{"formula": "Be3SiZr2", "sg": "#187", "xc": "r2SCAN", "formation enthalpy [eV/atom]": -0.5}
{"formula": "Cs6Fe4O7Te2", "sg": "#164", "xc": "r2SCAN+rVV10", "formation enthalpy [eV/atom]": -1.6}
{"formula": "TiWB2O8", "sg": "I-4m2", "xc": "r2SCAN", "formation enthalpy [eV/atom]": -2.6}
{"formula": "Sr2HgF6", "sg": "Immm", "xc": "r2SCAN", "formation enthalpy [eV/atom]": -3.4}
{"formula": "BaLaMgRuO6", "sg": "R3", "xc": "r2SCAN", "formation enthalpy [eV/atom]": -2.7}
{"formula": "NiZrSe2", "sg": "P3m1", "xc": "r2SCAN", "formation enthalpy [eV/atom]": -1.1}
{"formula": "Al3H4Ti13", "sg": "#229", "xc": "r2SCAN", "formation enthalpy [eV/atom]": -0.3}
{"formula": "ytterbium oxychloride (YbOCl)", "sg": "#129", "xc": "r2SCAN+rVV10", "formation enthalpy [eV/atom]": -3.1, "experimental value": "YbOCl (R-3m): formation enthalpy -954.6 kJ/mol (powder, 298 K, oxide melt drop solution calorimetry)"}
{"formula": "Ba9Cs2Se9", "sg": "#139", "xc": "r2SCAN", "formation enthalpy [eV/atom]": -2.1}
{"formula": "Sr2AgCd", "sg": "Fm-3m", "xc": "r2SCAN", "formation enthalpy [eV/atom]": -0.3}
{"formula": "NiCo2SbO6", "sg": "R3", "xc": "r2SCAN", "formation enthalpy [eV/atom]": -1.3}
{"formula": "MoNTi", "sg": "#109", "xc": "r2SCAN", "formation enthalpy [eV/atom]": -0.9}
{"formula": "ordered RuGe0.5Si0.5", "sg": "#123", "xc": "LDA", "remark": "doubtful: it includes the strain energy of another functional's geometry", "formation enthalpy [eV/atom]": -0.5}
{"formula": "KNb4O5F", "sg": "P4/mmm", "xc": "PBE", "formation enthalpy [eV/atom]": -2.3}
{"formula": "Cd2Cl7Na3", "sg": "#166", "xc": "vdW-DF3-opt2", "formation enthalpy [eV/atom]": -1.5}
{"formula": "InO4Rb2Sc", "sg": "#166", "xc": "r2SCAN", "formation enthalpy [eV/atom]": -2.3}